formula & symmetry & observed & functional & result \\
\hline
La2MnFe2 & C2/m & - & r²SCAN & elastic stiffness constant C46 -5.3 GPa \\
gamma-MnP4 & - & - & r²SCAN & elastic stiffness constant C46 8.6 GPa \\
Ag2Ba2F7 & C2/m, #12 & - & r²SCAN & elastic stiffness constant C46 -9.9 GPa \\
AgPSe & Pnma, #62 & - & r²SCAN & elastic stiffness constant C44 13.0 GPa; elastic stiffness constant C55 19.8 GPa; elastic stiffness constant C66 3.4 GPa \\
quartz-type GaAsO4 & - & C11 59.3 GPa (by Brillouin spectroscopy, on a single crystal), C12 21.1 GPa (single crystal, Brillouin spectroscopy), C33 103.5 GPa (single crystal, Brillouin spectroscopy), C44 30.7 GPa (single crystal, Brillouin spectroscopy) & r²SCAN & elastic stiffness constant C11 55.2 GPa; elastic stiffness constant C12 22.4 GPa; elastic stiffness constant C13 24.1 GPa; elastic stiffness constant C33 99.3 GPa; elastic stiffness constant C44 28.4 GPa; elastic stiffness constant C14 -0.3 GPa \\
epsilon-Ag3Sn & Pmmn & - & r²SCAN & elastic stiffness constant C44 21.2 GPa; elastic stiffness constant C55 28.8 GPa; elastic stiffness constant C66 31.2 GPa \\
ZrGa2 & Imma & - & r²SCAN & elastic stiffness constant C11 227 GPa; elastic stiffness constant C12 77.2 GPa; elastic stiffness constant C13 70.1 GPa; elastic stiffness constant C22 232 GPa; elastic stiffness constant C23 64.8 GPa; elastic stiffness constant C33 194 GPa \\
Na2KBN2 & I4/mmm, #139 & - & r²SCAN & elastic stiffness constant C11 85.4 GPa; elastic stiffness constant C12 19.8 GPa; elastic stiffness constant C13 36.1 GPa; elastic stiffness constant C33 81.8 GPa; elastic stiffness constant C44 0.8 GPa; elastic stiffness constant C66 29.6 GPa \\
Ga2Ba2Ge2P & C2/m, #12 & - & r²SCAN & elastic stiffness constant C44 24.4 GPa; elastic stiffness constant C55 36.6 GPa; elastic stiffness constant C66 36.9 GPa; elastic stiffness constant C15 -22.0 GPa; elastic stiffness constant C25 -2.7 GPa; elastic stiffness constant C35 8.8 GPa \\
In4Rh2Y3 & P-6, #174 & - & r²SCAN & elastic stiffness constant C11 135 GPa; elastic stiffness constant C12 58.9 GPa; elastic stiffness constant C13 76.4 GPa; elastic stiffness constant C33 106 GPa; elastic stiffness constant C44 57.1 GPa \\
ZnPd2Zr & Pmmn, #59 & - & r²SCAN & elastic stiffness constant C11 251 GPa; elastic stiffness constant C12 91.1 GPa; elastic stiffness constant C13 129 GPa; elastic stiffness constant C22 250 GPa; elastic stiffness constant C23 121 GPa; elastic stiffness constant C33 243 GPa \\
TlCsO2 & R-3m, #166 & - & r²SCAN & elastic stiffness constant C11 119 GPa; elastic stiffness constant C12 87.7 GPa; elastic stiffness constant C13 42.7 GPa; elastic stiffness constant C33 139 GPa; elastic stiffness constant C44 24.0 GPa; elastic stiffness constant C14 -7.6 GPa \\